Reported measurements

| compound | cell volume V [Å³], lab-measured |
|---|---|
| GaN (P63mc, 4 atoms per cell, 300 K) | 46 |
| HoTl3 (Pm-3m, 4 atoms per cell, diffraction) | 102 |